Calculated properties

According to r²SCAN+rVV10 with HSE06 band edges, W(110) on ZrO2-ended BaZrO3(001) (cubic perovskite structure) has a Schottky barrier Φn of 1.02 eV.
According to r2SCAN meta-GGA, AlAu3V12 (Pmmm) has a shear modulus μ of 79.4 GPa, a modulus of elasticity of 202 GPa, a Poisson coefficient of 0.27, a crystallographic density Dx of 8.86 g/cm^3, a bulk modulus B of 148 GPa and a universal anisotropy of 0.39.
At the HSE06+SOC level, positive charge carriers (holes) in ordered BaTe0.5Se0.5 (Pmmn) shows a 600 K Seebeck coefficient when doped to 1e+18 carriers per cubic centimeter of 596 uV/K, a 600 K Seebeck coefficient when doped to 1e+19 carriers per cubic centimeter of 401 uV/K, a 600 K Seebeck coefficient when doped to 1e+20 carriers per cubic centimeter of 224 uV/K and a 600 K Seebeck coefficient when doped to 1e+21 carriers per cubic centimeter of 85 uV/K.
At the DFT-LDA level, AlGa3AsSb3 (Pmm2) shows a shear sound speed (polycrystalline) of 2.558 km s⁻¹ and a Debye characteristic temperature from elastic data of 284.1 K.
At the r²SCAN+rVV10 level, BaCaCdBi2 (Cmc21) shows an effective mass of holes in the c direction of 0.10 m₀, an effective mass of holes in the a direction of 0.52 m₀ and a b-axis hole mass mh,b of 0.62 m₀.
At the r2SCAN meta-GGA level, skutterudite Ir2Sn3Se3 (R-3) (600 K) shows a κ_lat (a axis) of 3.6 W/mK, a κ_lat (b axis) of 3.6 W/mK and a LTC along the c-axis of 3.9 W/mK.
At the r²SCAN+rVV10 level, C17H17FO2 (P-1) shows a stiffness matrix element C11 of 30.2 GPa, a stiffness matrix element C12 of 8.4 GPa, a stiffness matrix element C13 of 6.7 GPa, a stiffness matrix element C22 of 36.5 GPa, a stiffness matrix element C23 of 7.1 GPa and a stiffness matrix element C33 of 16.5 GPa.
According to r2SCAN meta-GGA, AlMgCe3S7 (P6_3) (300 K) has a frequency ω at which the normalized cumulative κL of 100 nm grains reaches 50% of 47 cm-1 and a frequency ω at which the normalized cumulative κL of 100 nm grains reaches 90% of 166 cm-1.
According to r²SCAN+rVV10, C30H10Eu4O26 (P-1) has an absolute difference between majority- and minority-spin VBM energies of 0.03 eV and an onset of opposite-spin states above the bottom of the conduction band of 2.61 eV.
According to r²SCAN+SOC, electrons in BiP5 (P21/m) (remark: The undoped crystal's own electrons and holes change the coefficient by 10 μV/K or more up to 10²⁰ per cm³ at 300 K, up to 10²⁰ at 600 K and up to 10²¹ at 900 K, and the second set's often at heavier doping and lower temperature too. Those values hang on the overlap, and on giving electrons and holes the same relaxation time. r2SCAN can close a real gap. HSE06 gives these bands no gap) has a 600 K Seebeck coefficient when doped to 1e+18 carriers per cubic centimeter of -9 uV/K, a 600 K Seebeck coefficient when doped to 1e+19 carriers per cubic centimeter of -10 uV/K, a 600 K Seebeck coefficient when doped to 1e+20 carriers per cubic centimeter of -26 uV/K and a 600 K Seebeck coefficient when doped to 1e+21 carriers per cubic centimeter of -55 uV/K.
At the r2SCAN meta-GGA level, Zr3NiRu2 (P4/mmm) (remark: metallic, and in good metals electrons carry most of the heat) shows a Pugh's ratio B/G of 2.37, a P-wave velocity VP of 5.56 km s⁻¹, a transverse sound velocity of 2.89 km s⁻¹, a Debye-averaged speed of sound of 3.23 km s⁻¹, a Debye temperature of 374 K and a minimum lattice thermal conductivity of 0.95 W/mK.
At the r²SCAN+D4 level, Th2Cu3K3S7 (Cmcm) shows a calculated band gap Eg of 1.60 eV. Measurements on it find an optical gap of 2.49 eV (at an unstated temperature, by optical spectroscopy).